With r²SCAN, we obtain for the Ca-Ni-In compound CaNi4In6 (space group I-42m, #121) an average volume per atom of 19.2 Å^3/atom.
With r²SCAN, we obtain for the aluminum titanium nitride AlTi4N3 (space group P6_3/mmc, #194) an average volume per atom of 11.2 Å^3/atom. In experiments on it, the volume is 11.33 Å³/atom (diffraction).
With PET-OMat-S (machine-learned potential), we obtain for ordered Ga0.5Al0.5N (space group R3m, #160) (+2% biaxial strain in the (10-10) plane) an average volume per atom of 11.5 Å^3/atom.
With r²SCAN, we obtain for the aluminum vanadium oxide Al2VO4 (space group R-3m, #166) an average volume per atom of 10.7 Å^3/atom.
Calculations on Na3Sc3CrTe8 (space group R-3m) with r2SCAN+rVV10 yield an average volume per atom of 29.2 Å^3/atom.
With r2SCAN+rVV10, we obtain for ordered Cs0.5Rb1.5NiO2 (space group Amm2, #38) an average volume per atom of 22.9 Å^3/atom.
Calculations on lead titanate (PbTiO3) (space group C2/m, #12) with r2SCAN+rVV10 yield an average volume per atom of 15.3 Å^3/atom. Experiment gives PbTiO3 (P4mm) a volume of 12.67 Å³/atom (158 K, diffraction).
Calculations on the Y-Tl compound Y3Tl (space group Pm-3m, #221) (+1.5% biaxial strain in the (111) plane) with DFT-LDA yield an average volume per atom of 26.8 Å^3/atom.
Calculations on Y2TiAlC (space group P4/mmm) with r²SCAN yield an average volume per atom of 20.2 Å^3/atom.
With r2SCAN+rVV10, we obtain for the cobalt hafnium selenide CoHf2Se6 (space group P-3m1, #164) an average volume per atom of 22.6 Å^3/atom.
With DFT-LDA, we obtain for TlNaSe2S (space group Cm, #8) an average volume per atom of 25.2 Å^3/atom.
Calculations on the lutetium scandium carbide Lu2Sc2C3 (space group I2_13, #199) with r²SCAN yield an average volume per atom of 14.7 Å^3/atom.
With SevenNet-0 (machine-learned potential), we obtain for Zr6AlO (space group R-3) an average volume per atom of 20.1 Å^3/atom.
Calculations on GdYO2Cl2 (space group P4mm) with r²SCAN yield an average volume per atom of 17.2 Å^3/atom.
With r²SCAN, we obtain for Ti2W2C3 (space group R-3m) an average volume per atom of 11.1 Å^3/atom.
With rev-vdW-DF2, we obtain for In2Ga2As3Sb (space group P3m1) an average volume per atom of 27.8 Å^3/atom.